We ran DFT-HSE06 on Zn<sub>2</sub>GeS<sub>4</sub> [I-42m, #121] and found that its calculated bandgap is 3.6 eV.

When hexagonal ZrP [P6<sub>3</sub>/mmc, #194] is calculated with DFT-HSE06, the calculated bandgap is 0.0 eV.

We ran DFT-HSE06 on Cs<sub>4</sub>SrHg<sub>3</sub>F<sub>12</sub> [Im-3m, #229] and found that its calculated bandgap is 3.4 eV.

When Cd<sub>2</sub>HgCu<sub>2</sub>S<sub>5</sub> [R3m, #160] is calculated with DFT-r2SCAN, the calculated bandgap is 0.0 eV.

We ran DFT-HSE06 on Cs<sub>3</sub>Ag<sub>3</sub>Ta<sub>2</sub>S<sub>8</sub> [C2, #5] and found that its calculated bandgap is 3.1 eV.

We ran r2SCAN+U on LiVPO<sub>4</sub> [Cmcm, #63] and found that its calculated bandgap is 3.4 eV.

We ran r2SCAN+U on MnAlO<sub>3</sub> [P-1, #2] and found that its calculated bandgap is 1.8 eV.

We ran DFT-r2SCAN on ZrNi<sub>9</sub>Al<sub>2</sub> [P4/mmm, #123] and found that its calculated bandgap is 0.0 eV.

When ZnCd2C3N6 [C2/m] (at 16 GPa) is calculated with SCAN, the calculated bandgap is 2.5 eV.

We ran HSE06+D3(BJ) on WZrS2Se2 [P3m1] (on the lattice of WVS2Se2) and found that its calculated bandgap is 0.0 eV.

When SnPtS<sub>2</sub>Te<sub>2</sub> [P2/m, #10] (uniaxial ε_[100] = -3.6%, ε<sub>⊥</sub> = 0) is calculated with HSE12s, the calculated bandgap is 0.3 eV.

When Hf<sub>2</sub>S [P-3m1, #164] is calculated with DFT-HSE06, the calculated bandgap is 0.0 eV.

We ran DFT-r2SCAN on Y<sub>13</sub>Co<sub>2</sub> [C2/m, #12] and found that its calculated bandgap is 0.0 eV.

When Ni2Al2O5 [P-1] is calculated with r2SCAN+U, the calculated bandgap is 3.4 eV.

We ran DFT-HSE06 on Ba<sub>2</sub>BN<sub>2</sub>Cl [R-3m, #166] and found that its calculated bandgap is 3.3 eV.

We ran r2SCAN+rVV10 on C<sub>6</sub>H<sub>18</sub>CaN<sub>2</sub>O<sub>7</sub> [C2/c, #15] and found that its calculated bandgap is 5.2 eV.

When Cu<sub>2</sub>InGaSe<sub>4</sub> [I-4, #82] is calculated with DFT-HSE06, the calculated bandgap is 1.1 eV.

When chalcopyrite LiInTe<sub>2</sub> (using the r2SCAN-rVV10 relaxed structure) is calculated with G0W0@PBE, the calculated bandgap is 2.5 eV. When it is measured, the band gap is 1.5 eV (tetragonal, direct).

When CdZn<sub>4</sub>Se<sub>5</sub> [I-4m2, #119] is calculated with DFT-r2SCAN, the calculated bandgap is 1.6 eV. Experimentally, Cd0.2Zn0.8Se (alloy, zincblende, F-43m) has a band gap of 2.37 eV (film, 300 K, spectroscopic ellipsometry).

We ran HISS on Sn7SSe5Te [R3m] (on the lattice of Ge7SSe5Te) and found that its calculated bandgap is 0.0 eV.

We ran DFT-HSE06 on MnGa4 [Im-3m] (at 4 GPa) and found that its calculated bandgap is 0.0 eV. Experiment gives MnGa4 (Im-3m) at ambient pressure a band gap of 0 eV (a metal, no gap).

We ran sX-LDA on Mg<sub>5</sub>HgO<sub>6</sub> [C2/m, #12] and found that its calculated bandgap is 3.0 eV.

When NiO [R-3m, #166] (-0.75% [11-20] uniaxial strain) is calculated with DFT-PBEsol, the calculated bandgap is 0.7 eV. Experiment gives unstrained NiO (R-3m) a band gap of 4.0 eV (powder, O K-edge x-ray emission and absorption).

When Y<sub>2</sub>Ge<sub>2</sub>O<sub>7</sub> [P2<sub>1</sub>/c, #14] is calculated with DFT-HSE06, the calculated bandgap is 5.7 eV.